Calculated properties

| crystal | space group | case | functional | remark | result | experimental value |
|---|---|---|---|---|---|---|
| Mo₂Sr₅N₇ | P1̄, #2 | holes | r2SCAN+SOC | The undoped crystal's own electrons and holes change the coefficient by 10 μV/K or more up to 10¹⁸ per cm³ at 900 K, and the second set's often at heavier doping and lower temperature too. Those values hang on the gap, and on giving electrons and holes the same relaxation time. r2SCAN usually makes a gap too narrow. HSE06 gives these bands a gap of 2.09 eV; The holes are so heavy that they may hop rather than move in bands, which the calculation assumes | S at carrier concentration 1e+18 cm⁻³ and T = 900 K 575 uV/K; S at carrier concentration 1e+19 cm⁻³ and T = 900 K 504 uV/K; S at carrier concentration 1e+20 cm⁻³ and T = 900 K 305 uV/K; S at carrier concentration 1e+21 cm⁻³ and T = 900 K 86 uV/K | - |
| A15 AlV₃ | - | Cr_Al defect, 1 in 8 | PBEsol+DMFT | - | max. long-lived d moment (PM state) 0.449 μ_B; max. instantaneous d moment 2.063 μ_B | - |
| In₂ScKCl₆ | R3̄, #148 | - | r2SCAN+rVV10 | - | convex hull distance ΔE_hull 16 meV per atom; cohesive energy 3.70 eV/atom; density 3.00 g/cm^3 | - |
| TmCoO3 | Pnma | - | HSE06 hybrid DFT | 4f levels left out | calculated energy band gap 3.24 eV | - |
| NiZnLa₂O₆ | C2/m, #12 | - | r2SCAN+U shifted to the HSE06 gap | - | calculated absorption threshold measured from the band-gap energy 0.68 eV; absorption threshold for vertical transitions at α = 10 μm⁻¹ 2.90 eV; optical absorption coefficient for vertical transitions at a wavelength of 589 nm 0.00 per μm; ideal solar conversion efficiency of a 0.5 micron thick PV cell without phonon-assisted absorption 5.9 % | - |
| PbMnO₄B | Pnma, #62 | - | r2SCAN+U | - | maximum phonon frequency 1332 cm⁻¹; highest longitudinal-optic mode frequency at the Brillouin zone centre 1332 cm⁻¹; average phonon frequency 445 cm⁻¹; Debye characteristic temperature from the first moment of the phonon spectrum 853 K; maximum phonon gap 215 cm⁻¹; ZPE 82.7 meV per atom | - |
| palladium deposited on diamond(111) | - | - | r2SCAN with HSE06 band edges | this method failed its lab check | ΦBn 4.08 eV; ΦBp 1.22 eV | Pd on C (diamond): Schottky barrier for holes = -0.27 eV (hydrogen-terminated surface) |
| C₁₅H₁₆N₂S | P1̄, #2 | - | r2SCAN+rVV10 | - | convex hull distance ΔE_hull 146 meV per atom; cohesive energy 4.92 eV/atom; density 1.33 g/cm^3 | - |
| monoclinic BiBaO₃ | C2/m, #12 | - | r2SCAN meta-GGA | - | density of states effective mass for electrons 0.32 m0; conduction-band effective DOS at room temperature 4.5e+18 cm^-3; energy of the next conduction band above the lowest one 4.22 eV; effective mass (holes) 0.66 m0; density-of-states mass md* for holes 2.8 m0; valence band effective density of states Nv at room temperature 1.2e+20 cm^-3 | - |
| Al₂FePu | Cmcm, #63 | - | r2SCAN meta-GGA | - | elastic shear modulus 56 GPa; Young's modulus of elasticity 138 GPa | - |
| GaZn₂Ti₂ | Cmmm, #65 | - | r2SCAN meta-GGA | - | Fermi-level density of states 0.66 per eV per atom | - |
| SnZn₂Sc₃ | Cmmm, #65 | - | r2SCAN meta-GGA | - | width of the hyperbolic region 0.00 eV; average interband dielectric loss factor ε″ over the 800–2500 nm band 26 | - |
| Zr₂La₂O₇ | C2/m, #12 | La_Zr defect | r2SCAN with HSE06 band edges | - | number of unpaired electrons per defect of charge +2 1; number of unpaired electrons per defect of charge +1 0.00; number of unpaired electrons per defect of charge 0 1; number of unpaired electrons per defect of charge -1 0.00 | - |
| AlBiO₃ | Pcca, #54 | - | r2SCAN meta-GGA | - | rms displacement u_rms of O along [100] at T = 298 K 0.087 Å; square root of the b-axis mean-square displacement of O at 298 K 0.093 Å; rms displacement of O along c at 298 K 0.101 Å | - |
| Mo₂WV₅ | Pbam, #55 | - | r2SCAN meta-GGA | - | reflectance dip wavelength 450 nm; R at the reflectance dip 58 % | - |
| beta-GaS | - | holes | r2SCAN+SOC | - | S at carrier concentration 1e+18 cm⁻³ and T = 900 K 623 uV/K; S at carrier concentration 1e+19 cm⁻³ and T = 900 K 425 uV/K; S at carrier concentration 1e+20 cm⁻³ and T = 900 K 229 uV/K | - |
| CuAl₂P₄O₁₄ | P2₁/c, #14 | - | r2SCAN+U | - | convex hull distance ΔE_hull 0.0 meV per atom; density 3.10 g/cm^3 | - |
| ordered CdTe₀.₅S₀.₅ | I4̄2d, #122 | electrons | HSE06+SOC | - | S at carrier concentration 1e+18 cm⁻³ and T = 900 K -380 uV/K; S at carrier concentration 1e+19 cm⁻³ and T = 900 K -194 uV/K; S at carrier concentration 1e+20 cm⁻³ and T = 900 K -67 uV/K | - |
| EuGe₂VO₇ | C2, #5 | - | r2SCAN+U | - | Eu 5d partial density of states at the Fermi level per eV per Eu atom 0.016; Eu 4f partial density of states at the Fermi level per eV per Eu atom 1.86; Ge 4s partial density of states at the Fermi level per eV per Ge atom 0.003; Ge 4p partial density of states at the Fermi level per eV per Ge atom 0.008; V 3d partial density of states at the Fermi level per eV per V atom 0.88; O 2p partial density of states at the Fermi level per eV per O atom 0.050 | - |
| Ga₃ZnON₃ | P1, #1 | Li_Zn defect, site 1a at 0.16 0.82 0.25, in equilibrium with the phases into which the crystal would decompose | r2SCAN with HSE06 band edges | further charges may be stable | defect formation enthalpy with the Fermi energy at midgap 1.81 eV | - |
| Ru2MoGe | P4/mmm | - | r2SCAN meta-GGA | - | volume per atom 14.0 A^3/atom | - |
| BiRb₅O₄F₂ | Amm2, #38 | - | r2SCAN+rVV10 | - | convex hull distance ΔE_hull 48 meV per atom; cohesive energy 3.55 eV/atom; density 4.45 g/cm^3; DFT+SOC formation energy -1.862 eV/atom | - |
| cubic perovskite FeSrO₃ | - | spins up-up-down | HSE06 hybrid DFT | - | calculated energy band gap 0.00 eV | FeSrO3 (Pm-3m): band gap = 0.0 eV (film, ellipsometry) |
| Cs4Pa3US12 | Im-3m | at 300 K | r2SCAN+rVV10 | - | phonon frequency below which 50% of the heat is carried for a grain size of 100 nm 79 cm⁻¹; phonon frequency below which 90% of the heat is carried for a grain size of 100 nm 129 cm⁻¹ | - |